Calculated properties

With r²SCAN shifted to the HSE06 gap, we obtain for monoclinic Ce1 Li3 S6 Y2 [C2/m, no. 12] a theoretical blueshift of the absorption onset from the bandgap of 0.26 eV, an absorption threshold for vertical transitions at α = 10 μm⁻¹ of 5.38 eV, an α at 589 nm (direct transitions only) of 0.00 per μm and a photovoltaic efficiency limit of a 0.5 μm film from direct optical transitions of 5.0 %.
Calculations on NaInO2 [R-3m] with GW (G₀W₀@r²SCAN) yield a theoretical VBM–CBM gap of 4.23 eV. As measured, it has a band gap of 3.9 eV (rhombohedral delafossite, powder, diffuse reflectance spectroscopy).
With r²SCAN+U, we obtain for CoMnV4O12 [P1] a centroid of the Co-projected phonon DOS of 186 cm⁻¹, a centroid of the Mn-projected phonon DOS of 188 cm⁻¹, a centroid of the V-projected phonon DOS of 403 cm⁻¹ and a centroid of the O-projected phonon DOS of 425 cm⁻¹.
Calculations on monoclinic Ag3 Sr2 Zn2 [C2/m, no. 12] with DFT-r2SCAN yield a width of the hyperbolic region of 0.00 eV and an avg. Im ε$_{inter}$ for λ from 800 to 2500 nm of 34.
Calculations on Li2PbCeBr8 [P-1] with r²SCAN+rVV10 shifted to the HSE06 gap yield a static refractive index n(0) of 2.03, an electronic contribution to the dielectric constant of 4.10, a refractive index at 589 nm of 2.41, a long-wavelength Δn of 0.127, a refractive-index anisotropy at 589 nm of 0.522 and an absorption threshold for vertical transitions at α = 1 μm⁻¹ of 2.06 eV.
Calculations on AgInS$_2$(103) on top of AgAlS$_2$(103) with r²SCAN+rVV10 yield an ideal work of adhesion of 1.67 J m⁻², a closest atomic contact across the interface of 2.24 Å and a dipole-induced energy shift at the interface of -0.70 eV.
With DFT-r2SCAN, we obtain for ThNi2Al3 [P6/mmm] a rigidity modulus of 83.8 GPa, a tensile modulus of 207 GPa, a Poisson coefficient of 0.24, a density ρ of 7.27 g/cc, a bulk modulus B of 132 GPa and a universal elastic anisotropy index of 0.08.
Calculations on tetragonal Au1 Ca1 Ga2 Rh1 [P4/nmm, no. 129] with DFT-r2SCAN yield a Ca-site V$_{zz}$ of 0.22 ×10²¹ V/m², an EFG asymmetry parameter η at the Ca site of 0.00, a magnitude of e²qQ/h at the Ca site of 0.214 MHz, a highest Ca NQR frequency of 0.046 MHz, a Rh-site V$_{zz}$ of -1.89 ×10²¹ V/m² and an EFG asymmetry parameter η at the Rh site of 0.00.
With DFT-PBEsol, we obtain for a Cr atom occupying a Ni lattice site (Cr$_{\mathrm{Ni}}$) in monoclinic Ni2 O7 P1 V1 [Cm, no. 8] (1 in 6) (remark: doubtful: two programs disagree under PBEsol) a largest atomic spin magnetic moment of 2.398 μB.
Calculations on interstitially incorporated O at the boundary between C49-TiSi$_2$(021) and the Si(110) substrate (0.6×10¹⁴ per cm²) with DFT-r2SCAN (remark: another sort of site lies lower; an idealized interface; this method failed its lab check) yield an electron barrier change due to interface doping, Φ$_{Bn}$(doped) − Φ$_{Bn}$(clean) of -0.02 eV.
Calculations on MgCl2 [P63mc] with r²SCAN+D3(BJ) yield a lowest q = 0 optical phonon frequency ν$_{opt}$ (minus sign if imaginary) of 31.11 cm⁻¹, an average lattice thermal conductivity at 300 K of 7.305 W m-1 K-1, a basal-plane (⊥ c) lattice thermal conductivity at T = 300 K of 10.43 W m-1 K-1 and an average κ$_L$ at 300 K (isotopically pure) of 7.487 W m-1 K-1.
With DFT-r2SCAN, we obtain for tetragonal Au2 Mg1 Zr2 [P4/mbm, no. 127] a free-carrier plasma frequency of 3.31 eV, a square root of the mean-square Fermi velocity of 3.73 ×10⁵ m/s, a product of resistivity and mean free path of 17.4 ×10⁻¹⁶ Ω m², a plasma frequency along the direction where it is lowest of 2.65 eV, a max. plasma freq. of 4.34 eV and a ρλ product along the best axis of 10.6 ×10⁻¹⁶ Ω m².
With r²SCAN+SOC, we obtain for electrons in AlGeS [R-3m] (remark: The undoped crystal's own electrons and holes change the coefficient by 10 μV/K or more up to 10¹⁸ per cm³ at 600 K and up to 10¹⁹ at 900 K, and the second set's often at heavier doping and lower temperature too. Those values hang on the gap, and on giving electrons and holes the same relaxation time. r2SCAN usually makes a gap too narrow. HSE06 gives these bands a gap of 0.78 eV) a peak τ-scaled power factor σS²/τ at 300 K of 16 ×10¹⁰ W/(m K² s), a peak τ-scaled power factor σS²/τ at 600 K of 42 ×10¹⁰ W/(m K² s) and a peak τ-scaled power factor σS²/τ at 900 K of 80 ×10¹⁰ W/(m K² s).
Calculations on orthorhombic N1 Ti2 Zr1 [Cmmm, no. 65] with DFT-HSE06 yield a density of electronic states g(E) within roughly 0.4 eV on either side of the Fermi level of 0.359 states/eV per atom.
With DFT-r2SCAN, we obtain for monoclinic La4 N1 Pd1 [C2/c, no. 15] an ε$_2$^inter(0.5 eV) of 74, an ε$_2$^inter(0.75 eV) of 51, an ε$_2$^inter(1 eV) of 35, an ε$_2$^inter(1.25 eV) of 28, an ε$_2$^inter(1.5 eV) of 21 and an ε$_2$^inter(2 eV) of 13.
Calculations on amorphous (SnO$_2$)$_{0.67}$(ZnO)$_{0.33}$ with r²SCAN with HSE06's shift (remark: a learned potential made the glass) yield a refractive index at 633 nm of 2.078.
With r²SCAN+rVV10, we obtain for a (331) slab of cubic Cl6 Cs2 Ge1 [Fm$\bar{3}$m, no. 225] (outermost layer 2 Cl, subsurface CsCl) a height of occupied surface states above the valence-band maximum (VBM) of 0.25 eV and a mean in-plane tensile surface stress of 0.0 N/m.
Calculations on the (010) surface of C18H14CuN8 [P-1] (ending in N over C (out of CH), N, H, H, C, C, H (out of CH), C, C, CNH, H, C and C, from the bulk band edges) with r²SCAN+rVV10 yield a surface electron affinity of 4.31 eV.
With r²SCAN+rVV10, we obtain for a Re(0001)/rock salt-structured MgO(110) stack (remark: this method failed a lab check: a work of adhesion's change between two substrates) a separation work of 2.24 J m⁻², a W$_{adh}$ (upper limit 2 × metal surface energy) of 2.24 J m⁻² and a contact angle of 108 deg.
With DFT-r2SCAN, we obtain for cubic Co4 Sn12 Y1 [Im$\bar{3}$, no. 204] a number of 5p electrons per tin atom in filled states of 2.5 and a barycentre of the filled part of the Sn 5p band referenced to the Fermi energy of -2.97 eV.
With r²SCAN+rVV10 with HSE06 band edges, we obtain for Mg on Sc's site in ScOCl [Pmmn] (remark: further charges may be stable) a number of unpaired electrons (q = 0) of 1 and a number of unpaired electrons (q = -1) of 0.00.
With MACE-MPA-0 (machine-learned potential), we obtain for TiNi3Zn2 [P-3m1] a V/N of 12.5 Å³/atom.
Calculations on GaIn5P3Sb3 [Pmm2] with DFT-PBEsol yield an a-axis lattice constant of 4.325 Å, a lattice constant b of 13.05 Å, a lattice parameter c of 6.115 Å, a density ρ of 5.303 g/cc and a mean NN distance of 2.580 Å.
With r²SCAN+rVV10, we obtain for tetragonal Ge1 Mn1 Te4 Tl2 [I$\bar{4}$2m, no. 121] a bulk modulus divided by modulus of rigidity of 1.95, a speed of longitudinal sound waves of 2.58 km s⁻¹, a transverse sound velocity of 1.42 km s⁻¹, a mean sound speed of 1.59 km s⁻¹, a θ$_{Debye}$ of 150 K and a minimum phonon thermal conductivity of 0.31 W m-1 K-1.